Benchmark for V5Si3 (I4/mcm)

Plasma energy
- calculated, r2SCAN, from the Fermi surface: 1.99 eV
- calculated, r2SCAN: 2.14 eV
- experiment: 2.9 eV (Drude fit to optical constants)

Lattice thermal conductivity at 300 K
- calculated, r2SCAN: 16 W/(m K)
- experiment: 13 W/(m K) (thermal conductivity, 293 K)
- experiment: 12.56 W/(m K) (thermal conductivity, 293 K)

Volume
- calculated, r2SCAN: 12.83 Å³/atom
- calculated, revPBE+D3: 12.24 Å³/atom
- calculated, HSE06: 12.63 Å³/atom
- calculated, RPBE: 13.3 Å³/atom
- calculated, LDA: 12.36 Å³/atom
- calculated, PBEsol: 12.67 Å³/atom
- calculated, MACE-MPA-0 (a learned potential that was trained on PBE), at its own relaxed structure and not DFT's: 12.98 Å³/atom
- calculated, PET-OMAD-S (machine-learned potential): 12.67 Å³/atom
- calculated, PBE: 13.05 Å³/atom
- calculated, PBE0: 12.6 Å³/atom
- calculated, PBE+D3: 12.53 Å³/atom
- calculated, BLYP: 13.53 Å³/atom
- calculated, vdW-DF2: 13.64 Å³/atom
- calculated, BEEF-vdW: 13.02 Å³/atom
- experiment: 13.21 Å³/atom (diffraction)

Lattice constant c
- calculated, HSE06: 4.67 Å
- calculated, PBE: 4.729 Å
- calculated, optB86b-vdW: 4.705 Å
- calculated, LAK: 4.75 Å
- calculated, LDA: 4.635 Å
- calculated, r2SCAN+D3: 4.665 Å
- calculated, PBEsol: 4.678 Å
- calculated, SCAN: 4.702 Å
- calculated, BLYP: 4.796 Å
- calculated, r2SCAN: 4.697 Å
- calculated, optB88-vdW: 4.729 Å
- calculated, PBE0: 4.671 Å
- calculated, BEEF-vdW: 4.721 Å
- calculated, vdW-DF-cx: 4.689 Å
- experiment: 4.75 Å (T1, tetragonal)
- experiment: 4.757 Å

Lattice constant a
- calculated, BEEF-vdW: 9.395 Å
- calculated, LAK: 9.459 Å
- calculated, B3LYP: 9.388 Å
- calculated, PBE: 9.396 Å
- calculated, PBE0: 9.291 Å
- calculated, revPBE+D3: 9.211 Å
- calculated, LDA: 9.236 Å
- calculated, SCAN: 9.349 Å
- calculated, r2SCAN0: 9.272 Å
- calculated, r2SCAN: 9.351 Å
- calculated, HSE06: 9.302 Å
- calculated, HSEsol: 9.242 Å
- calculated, r2SCAN-L: 9.357 Å
- calculated, optB86b-vdW: 9.361 Å
- experiment: 9.431 Å (tetragonal)
- experiment: 9.428 Å (tetragonal)
- experiment: 9.428 Å (T1, tetragonal)

Formation energy
- calculated, r2SCAN: -0.621 eV/atom
- calculated, LDA: -0.632 eV/atom
- calculated, vdW-DF3-opt2: -0.573 eV/atom
- calculated, PBEsol: -0.642 eV/atom
- calculated, optB88-vdW: -0.499 eV/atom
- calculated, HSE06+D3: -0.765 eV/atom
- calculated, PET-OMat (a learned potential that was trained on PBE), at its own relaxed structure and not DFT's: -0.588 eV/atom
- calculated, RPBE: -0.569 eV/atom
- calculated, revTPSS: -0.681 eV/atom
- calculated, PBE: -0.587 eV/atom
- calculated, OFR2: -0.581 eV/atom
- calculated, HSEsol: -0.708 eV/atom
- calculated, BLYP: -0.379 eV/atom
- calculated, HSE06: -0.667 eV/atom
- experiment: -462.6 kJ/mol, or -0.5993 eV/atom (formation enthalpy, tetragonal)

Density
- calculated, PBE: 5.39 g/cm³
- calculated, PBEsol: 5.555 g/cm³
- calculated, r2SCAN: 5.48 g/cm³
- experiment: 5.27 g/cm³ (specific gravity)
- experiment: 5.321 g/cm³ (X-ray)
- experiment: 5.3 g/cm³ (D8m)

Shear modulus
- calculated, r2SCAN: 130 GPa
- calculated, PBEsol: 130 GPa
- experiment: 101 GPa

Band gap
- calculated, BLYP+SOC: 0.00 eV
- calculated, HSE06: 0.00 eV
- calculated, HSEsol: 0.00 eV
- calculated, PBE: 0.00 eV
- calculated, LDA (VWN): 0.00 eV
- calculated, PBEsol: 0.00 eV
- calculated, LDA: 0.00 eV
- calculated, r2SCAN: 0.00 eV
- experiment: 0 eV (metallic, no gap)

Young's modulus
- calculated, PBEsol: 323 GPa
- calculated, r2SCAN: 323 GPa
- experiment: 257 GPa (D8m)